Simulation summary

Crystal, Symmetry, System, Functional, Remark, Result, expt.
HfTaAl₆, "P4/mmm, tetragonal", -, r2SCAN, -, Ta quadrupolar coupling magnitude 1802 MHz; position of the highest-frequency peak in the tantalum NQR spectrum 386 MHz, -
C15 TbMn2, Fd-3m, -, r2SCAN, -, spectral reflectance R(λ) at 450 nm 49 %; spectral reflectance R(λ) at 550 nm 49 %; spectral reflectance R(λ) at 633 nm 54 %; spectral reflectance R(λ) at 650 nm 55 %, -
cadmium oxalate, "P2₁/c, monoclinic", "substitutional germanium impurity at the carbon site, site fraction 1/8", WC, doubtful: it includes the strain energy of another functional's geometry, substitutional energy 1.08 eV, -
ν-samarium borate, -, -, r2SCAN, 4f levels left out, energy above the convex hull 10 meV atom⁻¹; crystal density 5.91 g cm⁻³, -
Ba₂ZnN₂, "I4/mmm, tetragonal", -, HSE06, -, "computed smallest direct band-gap energy Eg,dir 1.39 eV; crystal density 5.43 g cm⁻³; decomposition energy (negative if stable) -14 meV atom⁻¹", -
Sc₂₀O₁₉, "I4/m, tetragonal", -, r2SCAN, -, n(Sc 3d) per atom summed over filled states 1.7; occupied Sc 3d band centre relative to EF -3.71 eV; n(O 2p) per atom summed over filled states 5.0; occupied O 2p band centre relative to EF -7.35 eV, -
Ba₂ZrWO₆, "I4/mmm, tetragonal", -, r²SCAN+U, has imaginary modes, softest phonon mode frequency (negative if unstable) -57 cm-1; maximum phonon frequency 793 cm-1, -
Cu2ZnGeSeS3, Cm, -, r2SCAN, -, bulk modulus B 79 GPa, -
TiAgB, P-3m1, -, r2SCAN, -, ρλ along the worst axis 40.5 ×10⁻¹⁶ Ω m², -
CaLa₂TiO₆, "P2₁/c, monoclinic", -, r2SCAN, -, rms displacement u_rms of Ti along [100] at T = 298 K 0.066 angstrom; rms vibrational amplitude of Ti in the b direction at 298 K 0.068 angstrom; rms vibrational amplitude of titanium in the c direction at 298 K 0.066 angstrom; rms displacement u_rms of O along [100] at T = 298 K 0.088 angstrom; rms vibrational amplitude of O in the b direction at 298 K 0.089 angstrom; rms vibrational amplitude of oxygen in the c direction at 298 K 0.091 angstrom, -
C11H17NO5, P21, -, r²SCAN+rVV10, -, volume per atom 8.7 A^3/atom, -
K₂Be₂PAs, "P6̄m2, hexagonal", -, N12, -, bulk modulus B 46 GPa, -
C₆Al₂Cl₁₀N₂S₄, "P1̄, triclinic", P = 0.5 GPa, MACE-MPA-0+D3(BJ) (machine-learned potential), doubtful: it relaxed to a cell whose proportions differ from the given one's by over 8%, volume per atom 21.7 A^3/atom, "C6Al2Cl10N2S4 (P-1) at ambient pressure: volume 22.63 Å³/atom (293 K, diffraction)"
I4/mmm In(101) on Fm-3m AgCl(100), -, -, r²SCAN+rVV10, this method failed a lab check: work of separation, work of separation (WoS) 0.716 J/m², -
Ga4GeS7, Pc, -, r2SCAN, -, electronic dielectric constant 5.47; ionic dielectric constant 5.73; refractive index n 2.34; double refraction 0.151; sub-bandgap reflectance 0.161; electronic polarisability 39.6 Å³ per formula unit, -
Mg₂RuZn, "Imm2, orthorhombic", -, r2SCAN, -, avg. Bader vol. (Mg) 5.8 Å³; avg. Bader vol. (Ru) 30.6 Å³; avg. Bader vol. (Zn) 20.6 Å³, -
beta-Ga2O3, C2/m, C on O's site next to interstitial Li, HSE06, the host may rearrange around C_O–Li_i(+3); the host may rearrange around C_O(+2), binding energy for (C_O-Liᵢ)³⁺ from C_O²⁺ + Liᵢ¹⁺ (isolated defects minus complex) -0.49 eV, -
Ca₁₀V₆O₂₅, "P6̄, hexagonal", -, r²SCAN+U, -, enthalpy of formation -3.03 eV/atom, -
YMg₂Rh₄Sn, "R3̄m, rhombohedral", -, r2SCAN, -, total DOS at the Fermi energy calculated with SOC 0.25 per eV per atom, -
Al, Im-3m, "(100) surface, ending in half a plane of Al over Al", r2SCAN, -, out-of-plane displacement of outer aluminum atoms (positive away from the slab centre) -0.26 angstrom, -
YScO₂Se, "P2₁/m, monoclinic", hydrogen interstitial, HSE06, -, (1-/1+) thermodynamic transition level above the valence band edge 1.78 eV; (1-/1+) thermodynamic transition level below the conduction band edge 1.47 eV, -
Y₃Cu₂Au, "P4/mmm, tetragonal", -, r2SCAN, -, shear modulus 36.0 GPa; tensile modulus 94.0 GPa; Poisson's coefficient ν 0.31; crystal density 7.58 g cm⁻³; bulk modulus (K) 80.7 GPa; universal anisotropy 0.01, -
Sb in Ru, -, -, r2SCAN, -, slope of SFE versus solute concentration -41.805 mJ/m² per at.%; SFE of the pure metal 702.062 mJ/m²; volume change per solute atom 5.921 Å³, -
BeHg₃S₂Te₂, "R3m, rhombohedral", in the BeCd₃S₂Te₂ lattice, PBEsol, -, Hill shear modulus 14.78 GPa; Hill Young's modulus EH 40.76 GPa; elastic stiffness coefficient c11 78.01 GPa; elastic stiffness coefficient c12 41.17 GPa; elastic stiffness coefficient c13 41.79 GPa; elastic stiffness coefficient c33 105.7 GPa, -